Simulation summary

Calculations on monoclinic La₄SnTe₂Se (P2/m) with r2SCAN+rVV10 yield a shear modulus of 31.9 GPa, an elastic modulus (E) of 81.1 GPa, a Poisson ratio (ν) of 0.27, a mass per unit volume of 6.36 g/cc, an incompressibility K of 59.3 GPa and a universal anisotropic index of 2.3. Calculations on monoclinic Sr₂Ru₂Ge₂C (C2/m) with r²SCAN yield a shear modulus of 40.3 GPa, an elastic modulus (E) of 100 GPa, a Poisson ratio (ν) of 0.24, a mass per unit volume of 6.21 g/cc, an incompressibility K of 60.1 GPa and a universal anisotropic index of 1.6. With r²SCAN, we obtain for Sc2PdGe2 (P4/mbm) a shear modulus of 63.2 GPa, an elastic modulus (E) of 160 GPa, a Poisson ratio (ν) of 0.27, a mass per unit volume of 6.35 g/cc, an incompressibility K of 114 GPa and a universal anisotropic index of 0.26. With r²SCAN, we obtain for rhombohedral Ba₂Mg₃Ag (R3̄m) a shear modulus of 10.1 GPa, an elastic modulus (E) of 26.8 GPa, a Poisson ratio (ν) of 0.32, a mass per unit volume of 3.97 g/cc, an incompressibility K of 25.1 GPa and a universal anisotropic index of 0.27. With r²SCAN, we obtain for Zr2IrPt (Pmc21) a shear modulus of 47.2 GPa, an elastic modulus (E) of 130 GPa, a Poisson ratio (ν) of 0.38, a mass per unit volume of 12.6 g/cc, an incompressibility K of 172 GPa and a universal anisotropic index of 0.85. With r²SCAN, we obtain for rhombohedral Fe₄Co₃ (R3̄m) a shear modulus of 112 GPa, an elastic modulus (E) of 282 GPa, a Poisson ratio (ν) of 0.26, a mass per unit volume of 8.32 g/cc, an incompressibility K of 198 GPa and a universal anisotropic index of 0.49. Calculations on Bi2MgTiO6 (P1) with r²SCAN yield a shear modulus of 35.8 GPa, an elastic modulus (E) of 89.7 GPa, a Poisson ratio (ν) of 0.25, a mass per unit volume of 7.12 g/cc, an incompressibility K of 48.7 GPa and a universal anisotropic index of 2.7. Calculations on triclinic C₁₉H₁₆N₂OS (P1) with r2SCAN+rVV10 yield a shear modulus of 4.3 GPa, an elastic modulus (E) of 11.4 GPa, a Poisson ratio (ν) of 0.34, a mass per unit volume of 1.42 g/cc, an incompressibility K of 11.5 GPa and a universal anisotropic index of 3.6. With r²SCAN, we obtain for beta-Ca₂SiO₄ (P2₁/c) a shear modulus of 56.6 GPa, an elastic modulus (E) of 145 GPa, a Poisson ratio (ν) of 0.28, a mass per unit volume of 3.33 g/cc, an incompressibility K of 109 GPa and a universal anisotropic index of 0.36. In experiments on it, the density is 3.28 g/cm³ (larnite (β), measured specific gravity) and the bulk modulus is 103 GPa (powder). In experiments on Ca2SiO4 (phase not stated), the Young's modulus is 140 GPa. Calculations on Os4GeSi3 (P21) with r²SCAN yield a shear modulus of 85 GPa and an elastic modulus (E) of 225 GPa. With r²SCAN, we obtain for tetragonal Ca₂RhIn₈ (P4/mmm) a shear modulus of 32.1 GPa, an elastic modulus (E) of 80.6 GPa, a Poisson ratio (ν) of 0.25, a mass per unit volume of 6.90 g/cc, an incompressibility K of 54.6 GPa and a universal anisotropic index of 0.06. With r²SCAN, we obtain for Al2ZrO5 (Cmcm) a shear modulus of 120 GPa and an elastic modulus (E) of 300 GPa. With r2SCAN+rVV10, we obtain for monoclinic NpS₃ (P2₁/m) a shear modulus of 19.1 GPa, an elastic modulus (E) of 48.5 GPa, a Poisson ratio (ν) of 0.27, a mass per unit volume of 5.84 g/cc, an incompressibility K of 31.4 GPa and a universal anisotropic index of 1.7. With r²SCAN, we obtain for orthorhombic CaPd₂Si (Pnma) a shear modulus of 41.9 GPa, an elastic modulus (E) of 111 GPa, a Poisson ratio (ν) of 0.33, a mass per unit volume of 6.61 g/cc, an incompressibility K of 108 GPa and a universal anisotropic index of 0.27. With r²SCAN, we obtain for hexagonal V₃InC₂ (P6₃/mmc) a shear modulus of 132 GPa, an elastic modulus (E) of 318 GPa, a Poisson ratio (ν) of 0.20, a mass per unit volume of 6.86 g/cc, an incompressibility K of 179 GPa and a universal anisotropic index of 0.05. Calculations on tetragonal Sc₄TiIn₅ (P4/mmm) with r²SCAN yield a shear modulus of 48.8 GPa, an elastic modulus (E) of 121 GPa, a Poisson ratio (ν) of 0.24, a mass per unit volume of 6.16 g/cc, an incompressibility K of 76.2 GPa and a universal anisotropic index of 0.30. With r²SCAN, we obtain for monoclinic Ba₂CuGaS₄ (P2₁/m) a shear modulus of 28.8 GPa, an elastic modulus (E) of 73.7 GPa, a Poisson ratio (ν) of 0.28, a mass per unit volume of 4.57 g/cc, an incompressibility K of 54.4 GPa and a universal anisotropic index of 0.61. Calculations on monoclinic La₈Au₂C (C2/m) with r²SCAN yield a shear modulus of 14.7 GPa, an elastic modulus (E) of 37.4 GPa, a Poisson ratio (ν) of 0.27, a mass per unit volume of 7.10 g/cc, an incompressibility K of 25.5 GPa and a universal anisotropic index of 1.1. Calculations on trigonal Sc₂ZrN₃ (P3̄m1) with r²SCAN yield a shear modulus of 174 GPa, an elastic modulus (E) of 416 GPa, a Poisson ratio (ν) of 0.20, a mass per unit volume of 5.33 g/cc, an incompressibility K of 229 GPa and a universal anisotropic index of 0.00. With r2SCAN+rVV10, we obtain for trigonal GeSiTe₃ (P3̄1m) a shear modulus of 13 GPa and an elastic modulus (E) of 34 GPa. Calculations on TlFeO2 (R-3c) with r2SCAN+U yield a shear modulus of 28 GPa and an elastic modulus (E) of 74 GPa. With r2SCAN+U+rVV10, we obtain for monoclinic NaTi₂BrCl₈ (C2/c) a shear modulus of 9 GPa and an elastic modulus (E) of 22 GPa. With r2SCAN+rVV10, we obtain for cubic Ho₂O₃ (Ia3̄) a shear modulus of 70 GPa and an elastic modulus (E) of 183 GPa. In experiments on it, the shear modulus is 65.64 GPa (Mn2O3 type, polycrystal, 298 K, resonance) and the Young's modulus is 175 GPa. Calculations on monoclinic Sc₅Zr₂ (C2/c) with r²SCAN yield a shear modulus of 37.9 GPa, an elastic modulus (E) of 95.3 GPa, a Poisson ratio (ν) of 0.26, a mass per unit volume of 3.97 g/cc, an incompressibility K of 65.6 GPa and a universal anisotropic index of 0.03.